Compound	Space group	System	Method	Remark	Result	observed
Bi2Sb2S3	R-3m	conduction electrons	HSE06 + SOC	-	thermopower at room temperature for a doping level of 1e+18 cm⁻³ -353 μV K⁻¹; thermopower at room temperature for a doping level of 1e+19 cm⁻³ -203 μV K⁻¹; thermopower at room temperature for a doping level of 1e+20 cm⁻³ -92 μV K⁻¹; thermopower at room temperature for a doping level of 1e+21 cm⁻³ -43 μV K⁻¹	-
zinc-blende BP	F-43m	-	HSE	-	calculated Eg 1.96 eV	band gap 2.0 eV (298 K)
ZrTi2Co	Pnma	-	r²SCAN	-	unscreened free-carrier plasma energy ħω_p 2.07 eV; unscreened plasma energy (minimum over polarisation directions) 1.60 eV; ħω of the lowest plasmon 15.98 eV; solar-weighted absorptance of an optically thick sample 41 %; VLT (10 nm film) 16 %; hyperbolic window width 0.00 eV	-
NaSi	C2/c	-	r²SCAN	without LO-TO splitting	highest phonon wavenumber at q = 0 (without LO–TO splitting) 504 1/cm	highest zone-centre phonon 480 cm⁻¹ (powder, Raman at ambient conditions)
As2SO6	P21212	conduction electrons	r2SCAN + SOC	-	thermopower at room temperature for a doping level of 1e+18 cm⁻³ -626 μV K⁻¹; thermopower at room temperature for a doping level of 1e+19 cm⁻³ -430 μV K⁻¹; thermopower at room temperature for a doping level of 1e+20 cm⁻³ -251 μV K⁻¹; thermopower at room temperature for a doping level of 1e+21 cm⁻³ -113 μV K⁻¹	-
Pt2HfAl	P63/mmc	-	r²SCAN	-	average imaginary part of the interband relative permittivity (800–2500 nm) 13	-
InGaN2 (100) [wurtzite (11-20)]/RbDyO2 (0001) interface	-	-	r2SCAN+rVV10 with HSE06 band edges	4f levels left out	VBO (InGaN2 − RbDyO2) -1.21 eV; CBO (InGaN2 − RbDyO2) -4.66 eV	-
K2NaBiBr6	P21/c	-	r2SCAN+rVV10 shifted to the HSE06 gap	-	refractive index extrapolated to infinite wavelength 1.93; ε∞ 3.74; index of refraction at 589 nm 2.01; long-wavelength Δn 0.010; birefringence Δn at 589 nm 0.010; Abbe number 16	-
CaRhSn5	P4/mmm	-	r²SCAN	-	unscreened free-carrier plasma energy ħω_p 4.38 eV; unscreened plasma energy (minimum over polarisation directions) 4.18 eV; ħω of the lowest plasmon 13.86 eV; plasmonic quality factor −ε1/ε2 at 633 nm 0.31; solar-weighted absorptance of an optically thick sample 33 %; VLT (10 nm film) 16 %	-
BiInTe3	P21/m	positive charge carriers (holes)	r2SCAN + SOC	The undoped crystal's own electrons and holes change the coefficient by 10 μV/K or more up to 10¹⁹ per cm³ at 300 K, up to 10²⁰ at 600 K and up to 10²⁰ at 900 K, and the second set's often at heavier doping and lower temperature too. Those values, of which some even have their sign reversed, hang on the gap, and on giving electrons and holes the same relaxation time. r2SCAN usually makes a gap too narrow. HSE06 gives these bands a gap of 0.24 eV	maximum PF/τ at room temperature 11 ×10¹⁰ W/(m K² s); maximum PF/τ at 600 K 15 ×10¹⁰ W/(m K² s); maximum PF/τ at 900 K 27 ×10¹⁰ W/(m K² s)	-
Ba2Te3	P-1	-	HSE06 + SOC	-	thermopower of the undoped material at 900 K assuming DOS-proportional scattering -736 μV K⁻¹	-
ZnTeO4	P21/c	-	r²SCAN	-	magnetic moment 0.00 μ_B/atom	-